First-principles data

With G0W0 with the Wannier-Mott model (from r²SCAN), we obtain for Hg2ZnTe3 (mercury zinc telluride) (Cc, no. 9) (remark: with the binding by the Wannier-Mott model) a computed Eg^opt (G0W0+BSE) of 0.49 eV and a G0W0-BSE energy of the first direct exciton of 0.49 eV. With SevenNet-0 (machine-learned potential), we obtain for Ti2GaC (titanium gallium carbide) (R3m, no. 160) a volume per atom of 13.8 Å^3/atom. With r2SCAN, we obtain for the Sc-Au-In compound Sc2AuIn (Fm-3m, no. 225) a volume per atom of 20.9 Å^3/atom. With r²SCAN and r²SCAN+rVV10, we obtain for F12Sb2Sr (P-1, no. 2) a high-frequency dielectric constant of 2.21, an ε0 − ε∞ of 4.26, a refractive index of 1.48, a double refraction of 0.023, a normal-incidence reflectance below the band gap of 0.038 and a clamped-ion polarisability of 13.4 Å³ per formula unit. With r²SCAN+rVV10 and r²SCAN, we obtain for SiSe (Cmc21) an electron Fröhlich parameter αe of 0.600, an Eb (electron polaron) of 11 meV, a m*_pol (electron) of 0.46 m_0, a hole Fröhlich coupling constant of 0.906, an Eb (hole polaron) of 16 meV and a hole-polaron mass m_pol of 1.1 m_0. In the lab, CaBe2N2 (I4/mcm) shows a volume of 10.64 Å³/atom (diffraction). Calculations on CaBe2N2 (calcium beryllium nitride) (I4/mcm, no. 140) with r2SCAN yield a volume per atom of 10.5 Å^3/atom. With r²SCAN with HSE06 band edges, we obtain for Co on Cu's site in CaCu2S2 (P-3m1) (in the growth that favours it most) (remark: further charges may be stable) a defect formation energy ΔHD,q (q = +1, EF = EV) of 0.06 eV, a defect formation energy ΔHD,q (q = 0, EF = EV) of 0.86 eV, a defect formation energy ΔHD,q (q = -1, EF = EV) of 3.37 eV and a defect formation energy ΔHD,q (q = -2, EF = EV) of 6.32 eV. With HSE06, we obtain for a pair made of nitrogen substituting for carbon and a vacancy on the carbon sublattice in 4H-CSi (P63mc, no. 186) (remark: shallow levels aren't counted) a max. stable charge state of 3 e and a most negative thermodynamically stable charge state of -1 e. With LDA, we obtain for Heusler MnNi2Sb (Fm-3m) (remark: doubtful: it includes the strain energy of another functional's geometry) an E_form of -0.01 eV/atom. With r²SCAN + spin-orbit coupling, we obtain for SnS (P-1) (remark: The undoped crystal's own electrons and holes change the coefficient by 10 μV/K or more up to 10¹⁸ per cm³ at 900 K, and the second set's often at heavier doping and lower temperature too. Those values hang on the gap, and on giving electrons and holes the same relaxation time. r2SCAN usually makes a gap too narrow. HSE06 gives these bands a gap of 0.99 eV) a ratio of electrical conductivity to relaxation time at 600 K without doping of 0.0036 ×10¹⁸ per Ω m s and a ratio of electrical conductivity to relaxation time at 900 K without doping of 0.077 ×10¹⁸ per Ω m s. With PBEsol, we obtain for the Zr-Ti-Zn compound ZrTiZn (P4/nmm, no. 129) a softest optical mode frequency at q = 0 (negative if unstable) of 87.40 cm-1, a basal-plane ρe-ph at 300 K of 53.29 μΩ cm, a c-axis electron-phonon resistivity at 300 K of 131.0 μΩ cm, a λ of 0.792 and an electron MFP at 300 K of 1.782 nm. Calculations on LiGa3I4 (lithium gallium iodide) (I4/mmm, no. 139) with r²SCAN+rVV10 yield a convex hull distance ΔE_hull of 117 meV per atom, a cohesive energy per atom of 2.59 eV/atom, a volumetric mass density of 4.59 g/cc and an E_form (SOC) of -0.514 eV/atom. With r2SCAN, we obtain for the Pt 4f core level of BaPtZn3 (Imma) (reference: platinum, in space group 225) a binding energy relative to the Fermi level of 71.91 eV, a ΔBE of 0.84 eV, a core-level shift in the initial-state approximation of 0.23 eV and a final-state relaxation component of ΔBE of 0.61 eV. Calculations on Ge2HfO4 (P42/mbc, no. 135) with r2SCAN yield an E_form of -2.22 eV/atom. Calculations on the Mg-Pd-Pt compound Mg2Pd3Pt (Cmmm, no. 65) with r2SCAN yield a reflectance at 450 nm of 57 %, a reflectance at 550 nm of 61 %, a reflectance at 633 nm of 61 % and a reflectance at 650 nm of 61 %. Calculations on the Ti-Cu-Zn compound TiCu5Zn4 (P4/mmm, no. 123) with r2SCAN yield a bulk modulus of 136 GPa. With HSE06, we obtain for interstitial H in Mo2Se3S (P3m1) a (1+/0) donor level above the valence band of 1.00 eV and a (1+/0) donor level below the conduction band of 0.22 eV. With r2SCAN, we obtain for the Eu-Ni-Al compound Eu2Ni2Al3 (C2/m, no. 12) a DOS at EF of 0.74 per eV per atom. With r2SCAN, we obtain for KZnP (P63/mmc) an E_form of -0.59 eV/atom. Calculations on Ca5Sb3 (P63/mcm) with r²SCAN+rVV10 (remark: the magnetic order is undecided) yield a net magnetic moment μ of 0.12 μB per atom. With r2SCAN, we obtain for B17C5 (P1, no. 1) a volumetric mass density of 2.59 g/cc, an energy relative to the most stable decomposition products of 23 meV per atom and a cohesive energy per atom of 6.61 eV/atom. Calculations on PbO2 (lead oxide) (I41/amd, no. 141) (evaluated at temperature T = 300 K) with r2SCAN yield a frequency at 50% cumulative lattice thermal conductivity of 60 cm-1 and a frequency at 90% cumulative lattice thermal conductivity of 373 cm-1. With HSE06, we obtain for VNbMoP3 (R3) (+0.8% biaxial strain in the (0001) plane) a density of electronic states g(E) within roughly 0.2 eV on either side of the Fermi level of 0.399 states/eV per atom, an energy relative to the unstrained structure of 1.562 meV per atom and a mean in-plane stress σ∥ (positive = tensile) of 2.357 GPa. With r²SCAN+U+rVV10, we obtain for F2I2Ni (Cmmm, no. 65) an I quadrupolar coupling magnitude of 1162 MHz, a highest nuclear quadrupole resonance frequency of iodine of 348 MHz, a principal component of the electric field gradient at the fluorine site of 14.0 ×10²¹ V/m² and a ηQ(F) of 0.02. Calculations on B2Na2Se7 (C2/c, no. 15) with r2SCAN yield a convex hull distance ΔE_hull of 0.0 meV per atom, a cohesive energy per atom of 3.44 eV/atom and a volumetric mass density of 3.90 g/cc. With r2SCAN, we obtain for SrV4O8 (C2/m) a net magnetic moment μ of 0.46 μB per atom. Calculations on ScMg3 (P4/mmm) with r2SCAN yield a net magnetic moment μ of 0.16 μB per atom. With r2SCAN, we obtain for Ba2Pt6ZnB (barium platinum zinc boride) (R-3m, no. 166) an average interband ε₂ between 800 and 2500 nm of 24. Calculations on ruthenium-99 Mössbauer spectra of Sr6CrRu2O12 (strontium chromium ruthenium oxide) (C2/m, no. 12) with r2SCAN yield a Ru isomer shift δ (vs. Ru metal) of -0.14 mm/s. With r²SCAN+rVV10, we obtain for Cl8H2NaSb (C2/m, no. 12) a computed min. direct gap of 2.49 eV and a computed electronic band gap Eg with SOC included of 2.50 eV. With r2SCAN, we obtain for Mn6ZnGe6 (manganese zinc germanide) (P6/mmm, no. 191) a Js of 0.91 T and a spin polarization at the Fermi level of -6 %. Calculations on Sc2HfSe4 (scandium hafnium selenide) (Cmmm, no. 65) with r2SCAN yield a single-crystal elastic constant C44 of 36.6 GPa, a single-crystal elastic constant C55 of 59.9 GPa and a single-crystal elastic constant C66 of 34.2 GPa.